Calculations on Sc2In2P3F3 (space group C2, #5) (+3% axial strain in the [010] direction) with evGW0@r2SCAN yield a computed energy gap of 1.58 eV. With evGW0@r2SCAN, we obtain for InAl7As7Bi (space group Cm, #8) a computed energy gap of 1.36 eV. Calculations on Sn4S6SeTe (space group R3m) (+5.4% shear strain between [11-20] and [0001]) with PBE0 yield a computed energy gap of 1.56 eV. With HSE06, we obtain for Hf3Ni7P4 (space group C2/m, #12) a computed energy gap of 0.00 eV. Calculations on a 2D sheet of HfSnSSe3 (at the lattice parameters of TiSnSSe3) with PBEsol yield a computed energy gap of 0.00 eV. With HSE06, we obtain for ordered Mg0.5Hg0.5Se (space group P3m1, #156) a computed energy gap of 1.14 eV. With r²SCAN, we obtain for Sc2HfZn5 (space group I4/mmm, #139) a computed energy gap of 0.00 eV. Calculations on TlSiS3 (space group P-31m, #162) with DD-RSH-CAM yield a computed energy gap of 1.27 eV. Experimentally, RhAsS (phase not stated) has a band gap of 1.2 eV. Calculations on RhAsS (space group Pmn21) with PBEsol (remark: doubtful: the gap is so narrow that the bands may be crossed or inverted) yield a computed energy gap of 0.10 eV. Calculations on InGaAlAs3 (space group P3m1, #156) (under uniaxial strain of +3% in the [0001] direction, other dimensions fixed) with PBEsol yield a computed energy gap of 0.00 eV. Calculations on CsMnSbSe3 (space group Cmc21) with r2SCAN+rVV10 yield a computed energy gap of 0.89 eV. Experimentally, bulk ZnP2 (P41212) has a band gap of 2.18 eV (single crystal, 293 K). Calculations on the (100) surface of ZnP2 (space group Pna21) (18.4 Å film) with PBEsol+D3(BJ) yield a computed energy gap of 1.31 eV.